With r2SCAN with HSE06 band edges, we obtain for the Mn_Li defect in ilmenite-type LiNbO₃ (remark: further charges may be stable) a transition level above valence band (-2/-3) of 4.67 eV, a transition level below conduction band (-2/-3) of 0.83 eV, a transition level above valence band (-3/-4) of 5.26 eV and a transition level below conduction band (-3/-4) of 0.23 eV. With r2SCAN+U, we obtain for Li₄Fe₂Ti₃V₃O₁₆ (P1, triclinic) a magnetisation of 0.21 T. Calculations on CsCe₂S₆ (Amm2, orthorhombic) with r2SCAN+rVV10 yield a states at the Fermi level of 0.53 per eV per atom. Calculations on TiCuSn (I4/mmm, tetragonal) with r2SCAN yield a states at the Fermi level per eV per atom of its element (Ti 3d) of 0.88, a states at the Fermi level per eV per atom of its element (Cu 3d) of 0.082, a states at the Fermi level per eV per atom of its element (Sn 5s) of 0.009 and a states at the Fermi level per eV per atom of its element (Sn 5p) of 0.11. With r2SCAN+rVV10, we obtain for RuSb₂ (010) (Pnnm)/InAs (110) (F-43m) a work of separation of 1.21 J/m², a shortest distance across of 2.59 Å and an interface dipole of 0.02 eV. Calculations on pyrochlore KOs₂O₆ with vdW-DF3-opt2 yield a net moment of 0.00 μB per atom. In the lab, YbTaO4 (P2/c) shows a volume of 11.96 Å³/atom (diffraction). With r2SCAN, we obtain for M'-type YbTaO₄ a volume of 11.9 Å³ per atom. With r2SCAN, we obtain for FeNi₃Pt₄ (I4/mmm, tetragonal) a computed band gap with spin-orbit coupling of 0.00 eV. With r2SCAN+rVV10, we obtain for C16H17F3N2O2 (P-1) a nearest neighbours (C–H) of 1.08 Å, a nearest neighbours (C–O) of 1.23 Å, a nearest neighbours (C–N) of 1.30 Å, a nearest neighbours (N–N) of 1.32 Å, a nearest neighbours (C–C) of 1.34 Å and a nearest neighbours (C–F) of 1.35 Å. With SevenNet-l3i5 (machine-learned potential), we obtain for Si₉C (R3m, rhombohedral) an elastic constant C44 of 47.56 GPa, a Poisson's ratio (Hill average) of 0.287, a Vickers hardness (empirical estimate) of 7.014 GPa, a longitudinal speed of sound in a polycrystal of 8.079 km/s, a transverse speed of sound in a polycrystal of 4.415 km/s and an elastic Debye temperature of 554.8 K. Calculations on Ca₄AuZn₃ (P4/mmm, tetragonal) with RPBE (remark: relaxed again to a volume 8% larger than its try's) yield an adsorption energy of H by RPBE of -0.39 eV, an adsorption energy of NH2 by RPBE of -0.84 eV and an adsorption energy of H less that of NH2 by RPBE of 0.45 eV. Calculations on V2F7 (C2/c) with r2SCAN+U yield an isochoric specific heat at 298 K of 0.770 J/(g K). With r2SCAN, we obtain for YPt2Al4 (Pnma) (remark: metallic, and in good metals electrons carry most of the heat) a bulk over shear modulus of 2.31, a longitudinal sound speed of 5.02 km/s, a transverse sound speed of 2.63 km/s, a mean sound speed of 2.95 km/s, a Debye temperature of 339 K and a minimum lattice thermal conductivity of 0.86 W/(m K). With r2SCAN with HSE06 band edges, we obtain for the Ga_N defect in Mg₂GaPN₄ (Pmn2₁, orthorhombic) (site multiplicity 4, Wyckoff letter b, coordinates 0.22, 0.81, 0.09) (remark: further charges may be stable) a transition level above valence band (-1/-2) of 3.96 eV and a transition level below conduction band (-1/-2) of 0.09 eV. With HSE06, we obtain for In vacancy in zinc-blende InP (F-43m) (remark: v_In(0) can rearrange into a lower defect; the host may rearrange around v_In(0); v_In can rearrange into a lower defect) a net spin moment (charge 0) of 1 μB. Calculations on KNaRu₂O₈ (C2/m, monoclinic) with r2SCAN yield an energy of formation of -1.16 eV per atom. Calculations on Ti2NbMn2 (Cmcm) with r2SCAN yield a magnetisation of 0.044 T and a spin polarisation at Fermi level of -18 %. Calculations on Sc₂Se₃ (R-3, rhombohedral) (300 K) with r2SCAN yield a lattice thermal conductivity of 4.3 W/(m K), an isotopically pure lattice thermal conductivity of 4.4 W/(m K), a lattice thermal conductivity in 100 nm grains of 2.8 W/(m K), a lattice thermal diffusivity of 2.7 mm²/s, an isochoric heat capacity of 1.59 MJ/(m³ K) and a heat capacity weighted anharmonic linewidth percent of frequency of 1.5. With r2SCAN+rVV10 with HSE06 band edges, we obtain for Immm K2PtS2(001) on R-3m BaSiF6(10-10) a valence offset (film less substrate) of 6.21 eV and a conduction offset (film less substrate) of -1.70 eV. With HSE06, we obtain for Tl₃VO₄ (Imm2, orthorhombic) a computed least direct gap of 3.58 eV and a computed band gap with spin-orbit coupling of 3.22 eV. With r2SCAN, we obtain for Ti₅Ta (P-62m, hexagonal) a density of states within about 0.2 eV of the Fermi level of 1.320 states/eV per atom. Calculations on BaSrHfNbO₆ (F-43m, cubic) with r2SCAN yield a states at the Fermi level per eV per atom of its element (Ba 5d) of 0.064, a states at the Fermi level per eV per atom of its element (Sr 4d) of 0.056, a states at the Fermi level per eV per atom of its element (Hf 5d) of 0.47, a states at the Fermi level per eV per atom of its element (Nb 4d) of 1.48 and a states at the Fermi level per eV per atom of its element (O 2p) of 0.040. With r2SCAN+rVV10, we obtain for AgC₂N₃ (Pnma, orthorhombic) an electron density of states mass of 2.5 m_e, an effective density of conduction states at 300 K of 1e+20 per cm³, a distance to the next conduction band of 0.00 eV, a hole mass of 2.7 m_e, a hole density of states mass of 4.5 m_e and an effective density of valence states at 300 K of 2.4e+20 per cm³. With r2SCAN, we obtain for SrCu2Ga (Pmmn) an electrons per atom (filled shells, Cu 3d) of 9.8, a band centre from the Fermi level (filled shells, Cu 3d) of -3.15 eV, an electrons per atom (filled shells, Ga 4s) of 1.4, a band centre from the Fermi level (filled shells, Ga 4s) of -6.58 eV, an electrons per atom (filled shells, Ga 4p) of 3.2 and a band centre from the Fermi level (filled shells, Ga 4p) of -2.37 eV. With MACE-MPA-0 (machine-learned potential), we obtain for Ga₂PSb (Pmc2₁, orthorhombic) an elastic Debye temperature of 310.2 K. With HSE06, we obtain for the Hᵢ–Hᵢ complex in zinc-blende SiGe (alloy in an ordered configuration) a binding energy (positive if they attract) (H_i(-1) + H_i(+1) → H_i–H_i(0)) of 1.90 eV. With r2SCAN, we obtain for Y₂WRu₅B₂ (P4/mbm, tetragonal) a volume of 14.2 Å³ per atom. With Hartree-Fock, we obtain for Sn₂BiSbTe₅ (P1, triclinic) (P1 chemical order, 67% hetero-pairs) (remark: doubtful: it includes the strain energy of another functional's geometry) an energy relative to the Cm order of 24.32 meV/atom. Calculations on TaFePtPd (I-4m2) (+2% biaxial strain in the (001) plane) with r2SCAN yield a strain normal to the (001) plane of -2.231 %. Calculations on WCr2Ni9 (P4/mmm) with r2SCAN yield a states at the Fermi level of 0.82 per eV per atom. With r2SCAN+rVV10, we obtain for a-(Ta₂O₅)₀.₈₉(Sc₂O₃)₀.₁₁ (remark: a learned potential made the glass; this method failed its lab check; its conductivities tend to be low) a Allen-Feldman thermal conductivity (600 K) of 0.796 W/(m K). With r2SCANh, we obtain for α-BiB3O6 (C2) an elastic constant C33 of 134 GPa, an elastic constant C44 of 14.4 GPa and an elastic constant C66 of 74.3 GPa.